[r²SCAN] AuAg (R-3m): lowest optical phonon at the zone centre (negative if imaginary) = 70.34 cm⁻¹, mean linear thermal expansion coefficient at 300 K = 18.26 10⁻⁶/K, thermal expansion coefficient across the c axis at 300 K = 20.29 10⁻⁶/K, thermal expansion coefficient along the c axis at 300 K = 14.20 10⁻⁶/K, mean Grüneisen parameter at 300 K = 2.996, heat capacity at constant pressure at 300 K = 51.66 J/(mol K); vs expt.: Au0.5Ag0.5 (alloy, Fm-3m): linear thermal expansion coefficient = 16.4 10⁻⁶/K (273 to 373 K, weighing in water at several temperatures)
[r²SCAN+rVV10] amorphous Si60C40 (at.%, mass density 2.468 g cm⁻³) (remark: a learned potential made the glass): vibrational entropy at 300 K = 1.58 k_B per atom, zero-point energy = 88.4 meV/atom
[PBEsol+DMFT at 600 K with a fixed double counting] Sc3Fe3GaGe2 (P-62m), double counting: fixed, bands: pbesol, kelvin: 600: magnetic ions' share of the states at the poorer edge of the gap by DMFT, taken as 0 if there is no gap or a wide band sets it = 0.00 %, electronic heat capacity coefficient by DMFT = 106.2 mJ/(mol K²)
[r²SCAN] Dy3ReO7 (C222_1): isochoric heat capacity (50 K) = 42 J/(mol K), isochoric heat capacity (100 K) = 99 J/(mol K), isochoric heat capacity (200 K) = 177 J/(mol K), isochoric heat capacity (298 K) = 217 J/(mol K), isochoric heat capacity (600 K) = 256 J/(mol K), isochoric heat capacity (1000 K) = 267 J/(mol K)
[r²SCAN] Ti3Pt4Bi2Sb2 (I-42m): isochoric heat capacity (50 K) = 92 J/(mol K), isochoric heat capacity (100 K) = 185 J/(mol K), isochoric heat capacity (200 K) = 244 J/(mol K), isochoric heat capacity (298 K) = 261 J/(mol K), isochoric heat capacity (600 K) = 271 J/(mol K), isochoric heat capacity (1000 K) = 273 J/(mol K)
[PBEsol+DMFT] VCrGaC (P6_3mc): electronic heat capacity coefficient γ = 9.324 mJ/(mol K²)
[r²SCAN] Mg3PdAg2 (P-3m1): energy above hull = 5 meV/atom, cohesive energy = 2.87 eV/atom, states at Fermi level = 0.32 per eV per atom, unenhanced Sommerfeld coefficient = 4.50 mJ/(mol K²), density = 6.35 g/cm³
[r²SCAN+rVV10] MgSc6Te8 (Fm-3m): energy above hull = 65 meV/atom, cohesive energy = 4.46 eV/atom, states at Fermi level = 0.41 per eV per atom, unenhanced Sommerfeld coefficient = 14.4 mJ/(mol K²), density = 5.46 g/cm³, formation energy with spin-orbit coupling = -1.306 eV/atom
[r²SCAN+rVV10] ZnMnIn4S8 (Cm): isochoric heat capacity (50 K) = 98 J/(mol K), isochoric heat capacity (100 K) = 195 J/(mol K), isochoric heat capacity (200 K) = 288 J/(mol K), isochoric heat capacity (298 K) = 319 J/(mol K), isochoric heat capacity (600 K) = 342 J/(mol K), isochoric heat capacity (1000 K) = 346 J/(mol K)
[r²SCAN+rVV10] ordered Sc2Te2.5Se0.5 (C2/m): vibrational entropy (50 K) = 27.5 J/(mol K), vibrational entropy (100 K) = 76.5 J/(mol K), vibrational entropy (200 K) = 148.5 J/(mol K), vibrational entropy (298 K) = 195.5 J/(mol K), vibrational entropy (600 K) = 281.0 J/(mol K), vibrational entropy (1000 K) = 344.0 J/(mol K)
[r²SCAN] V2O5 (Cc): vibrational entropy (100 K) = 37.1 J/(mol K), vibrational entropy (200 K) = 90.3 J/(mol K), vibrational entropy (298 K) = 135.1 J/(mol K), vibrational entropy (600 K) = 235.2 J/(mol K), vibrational entropy (1000 K) = 318.5 J/(mol K); vs expt.: V2O5 (Pmmn): standard entropy = 31.3 cal/(mol K) (298.15 K)
[r²SCAN] Cu6GeNbS8 (P6_3mc): vibrational entropy (50 K) = 51 J/(mol K), vibrational entropy (100 K) = 157 J/(mol K), vibrational entropy (200 K) = 344 J/(mol K), vibrational entropy (298 K) = 482 J/(mol K), vibrational entropy (600 K) = 746 J/(mol K), vibrational entropy (1000 K) = 946 J/(mol K)
[r²SCAN] CaFeIn5 (P4/mmm): cohesive energy = 2.87 eV/atom, states at Fermi level = 0.46 per eV per atom, unenhanced Sommerfeld coefficient = 7.56 mJ/(mol K²), density = 6.75 g/cm³
[PBEsol+DMFT] ZrFe2Sn (Fm-3m): electronic heat capacity coefficient γ = 1.360 mJ/(mol K²)
[r²SCAN] Y4AuGaO (Cmcm): energy above hull = 62 meV/atom, cohesive energy = 5.05 eV/atom, states at Fermi level = 0.12 per eV per atom, unenhanced Sommerfeld coefficient = 1.96 mJ/(mol K²), density = 6.64 g/cm³, formation energy with spin-orbit coupling = -1.406 eV/atom
[r²SCAN+rVV10] Ni2MnSe3 (P21/m): energy above hull = 110 meV/atom, cohesive energy = 4.00 eV/atom, states at Fermi level = 0.53 per eV per atom, unenhanced Sommerfeld coefficient = 7.50 mJ/(mol K²), density = 6.00 g/cm³